DFT results

SrHOI (space group P63mc), at 1.5 GPa
functional: PBEsol
volume: 21.0 Å³/atom

S7 Ta1 Te1 W3 (space group P3m1)
functional: r2SCAN+D3(BJ)
volume: 19.1 Å³/atom

KPuCl5 (space group C2/c)
functional: r2SCAN+U
volume: 34.4 Å³/atom

S2 Se2 W1 Zr1 (space group P3m1)
functional: r2SCAN+rVV10
volume: 21.9 Å³/atom

B3 Cr5 (space group I4/mcm), pressure: 12 GPa
functional: PBEsol
volume: 8.6 Å³/atom
lab value: B3 Cr5 (I4/mcm) at ambient pressure: volume = 9.18 Å³/atom (diffraction)

Cd1 Mg1 Te3 Zn1 (space group Imm2)
functional: PBEsol
volume: 31.7 Å³/atom

C3 Si1 Ta4 (space group P63/mmc)
functional: r²SCAN
volume: 12.4 Å³/atom

ordered NaBr0.5I0.5 (space group Imma)
functional: PBEsol+D3
volume: 28.5 Å³/atom